Rb6MnS4 (P63mc, Z = 2, single crystal, single-crystal X-ray diffraction) by measurement -> volume of the unit cell 713.2 Å³
K3Mn2F7 (Sr3Ti2O7 type, I4/mmm, 24 atoms per cell) by measurement -> volume of the unit cell 378.4 Å³
CuAsPbS3 (Pmn21, 24 atoms per cell, diffraction) by measurement -> volume of the unit cell 538.7 Å³
CsCe2Br7 (Pnma, Z = 4, 200 K, diffraction) by measurement -> volume of the unit cell 1434 Å³
Sn (diamond cubic, Fd-3m, 8 atoms per cell, phase stable below 13.2 C) by measurement -> volume of the unit cell 273.5 Å³
LaPtSn (P-62m, Z = 3, Guinier X-ray powder diffraction) by measurement -> volume of the unit cell 210.8 Å³
C8H9Cu2I2N3 (P-1, Z = 2, 223 K, diffraction) by measurement -> volume of the unit cell 619.2 Å³
C7H4 (R3c, hexagonal axes, Z = 18, 277 K, diffraction) by measurement -> volume of the unit cell 1847 Å³
Ca4Al6O13 (I-43m, Z = 2, powder diffraction) by measurement -> volume of the unit cell 686.5 Å³
CrBe2 (MgZn2 type (C14), P63/mmc, 12 atoms per cell) by measurement -> volume of the unit cell 107.7 Å³
Pd2Si (C22 type, P-62m, Z = 3) by measurement -> volume of the unit cell 125.8 Å³
TmBPd3 (Pm-3m, 5 atoms per cell, diffraction) by measurement -> volume of the unit cell 69.48 Å³